Calculated properties

At the HSE06+D3 level, TcMoNbS6 (P1, No. 1) shows a volume of 16.8 Å³/atom.
At the r2SCAN+rVV10 level, AgYCaTe3 (Cmcm, No. 63) shows a volume of 29.2 Å³/atom.
According to GGA-PBEsol, HgMg3S2Te2 (P3m1) has a volume of 28.0 Å³/atom.
Experiment gives unstrained TiBaO3 (P4mm) a volume of 12.85 Å³/atom (diffraction). According to GGA-PBEsol, tetragonal TiBaO3 (P4mm, No. 99) (biaxially strained by -2.4% in the (110) plane) has a volume of 12.2 Å³/atom.